Values from experiment

Researchers measured Ti2Sn (Ni2In type, P63/mmc, 6 atoms per cell) and found that its volume of the unit cell is 107 Å³. Researchers measured Mo (bcc, Im-3m, 2 atoms per cell, powder, 298 K, filings annealed 1000 C for 3 h) and found that its volume of the unit cell is 31 Å³. When NdVO4 (I41/amd, Z = 4, diffraction) is measured, the volume of the unit cell is 346 Å³. Researchers measured CsLiSO4 (Pnma, 28 atoms per cell, diffraction) and found that its volume of the unit cell is 453 Å³. When Ti2AlN (P63/mmc, 8 atoms per cell) is measured, the volume of the unit cell is 105 Å³. When K4BeP2 (R-3m, hexagonal axes, 21 atoms per cell, diffraction) is measured, the volume of the unit cell is 680 Å³. Researchers measured YbMnO3 (hexagonal, P63cm, 30 atoms per cell, powder, XRD Rietveld refinement) and found that its volume of the unit cell is 364 Å³. Researchers measured Pu (δ, A1 (fcc), Fm-3m, 4 atoms per cell) and found that its volume of the unit cell is 100 Å³.